Simulation summary

crystal; space group; case; theory; remark; result; lab value
β-iron disilicide; -; germanium dopant on a silicon site, 16g position, fractional coordinates 0.13, 0.23, 0.45, growth environment where the defect forms most readily; r2SCAN with HSE06 band edges; further charges may be stable; E_f(q = 0, EF = E_VBM) 0.56 eV; -
As4 In2 Si1 Zn1; I-42m, No. 121; -; DFT-r2SCAN; -; V/N 24.8 Å3/atom; -
ε-iron monosilicide; P213, No. 198; -; DFT-PBEsol; -; "Hill shear modulus 149.4 GPa; aggregate Young's modulus Y (VRH) 371.2 GPa; elastic stiffness coefficient c11 417.6 GPa; elastic stiffness coefficient c12 151.8 GPa; elastic stiffness coefficient c44 161.5 GPa; ν (Hill average) 0.243"; shear modulus = 116.5 GPa (ultrasonic interferometry with synchrotron X-rays), Young's modulus = 310 GPa, C11 = 346.3 GPa (single crystal, 6.5 K, ultrasonic pulse-echo), C12 = 113 GPa (single crystal, 300 K), C44 = 125.2 GPa (single crystal, 300 K)
Fe1 O14 P4 Ru1 Zn2; P-1, No. 2; -; r2SCAN+D4; -; net magnetic moment μ 0.00 μ_B/atom; -
Ag2 Cu1 Mg3; P4/mmm, No. 123; -; DFT-r2SCAN; -; "interband imaginary permittivity ε″ at 0.5 eV 27; interband imaginary permittivity ε″ at 0.75 eV 24; interband imaginary permittivity ε″ at 1 eV 10; interband imaginary permittivity ε″ at 1.25 eV 9.2; interband imaginary permittivity ε″ at 1.5 eV 12; interband imaginary permittivity ε″ at 2 eV 22"; -
Ni4 Pt4 V1; I4/mmm, No. 139; -; DFT-r2SCAN; -; "interband imaginary permittivity ε″ at 0.5 eV 77; interband imaginary permittivity ε″ at 0.75 eV 71; interband imaginary permittivity ε″ at 1 eV 67; interband imaginary permittivity ε″ at 1.25 eV 61; interband imaginary permittivity ε″ at 1.5 eV 54; interband imaginary permittivity ε″ at 2 eV 36"; -
CoIr5; C2/m; -; DFT-r2SCAN; -; "log-log slope of magnetic moment versus volume 1.28; hydrostatic bulk modulus 334 GPa"; -
ZnWO4; P2/c; -; B3LYP; -; calculated band-gap energy 4.74 eV; -
TbAl2; Fd-3m; (100) surface, ending in half a plane of Tb over 2 Al; DFT-r2SCAN; -; E_surf 1.50 J m-2; -
Bi1 Ca3 O6; R-3, No. 148; -; DFT-r2SCAN; -; "lattice vibrational free energy at 50 K 52 meV atom⁻¹; lattice vibrational free energy at 100 K 51 meV atom⁻¹; lattice vibrational free energy at 200 K 40 meV atom⁻¹; lattice vibrational free energy at 298 K 20 meV atom⁻¹; lattice vibrational free energy at 600 K -79 meV atom⁻¹; lattice vibrational free energy at 1000 K -267 meV atom⁻¹"; -
calcite (calcium carbonate); -; -; r2SCAN, of the electrons alone, at long wavelengths; -; "double refraction 0.171; index of refraction (n) 1.620"; size of the birefringence = 0.172 (calcite, optically negative), refractive index = 1.63 (powder, filler pigment)
iron(III) oxide bromide; Pmmn, No. 59; -; r2SCAN+U; -; enthalpy of formation -1.23 eV per atom; -
Cd4 Pb1 Te5; R-3m, No. 166; at p = 1.5 GPa; DFT (LDA); doubtful; N(E) within ~0.2 eV of EF 0.330 states/eV per atom; -
Rb2NiTiS4; P-1; -; r2SCAN+rVV10 shifted to the HSE06 gap; -; "RI (λ = 589 nm, ⊥ ab plane) 2.09; RI at 589 nm (vibration direction 23° from a) 2.14; principal refractive index at 589 nm (38° from b) 2.48"; -
stannite copper cadmium tin sulphide (102) surface; -; terminated by 2 S over Cu2CdSn, from the bulk band edges; DFT-r2SCAN; -; surface electron affinity (EA) 5.11 eV; -
BaCaZnP2; Cmc21; -; r2SCAN+rVV10 shifted to the HSE06 gap; -; "refractive index n (λ → ∞) 2.89; high-frequency relative permittivity 8.36; index of refraction n for 589 nm light 3.35; birefringence in the long-wavelength limit 0.221; 589 nm birefringence 0.198; direct absorption onset at α = 1 μm⁻¹ 1.39 eV"; -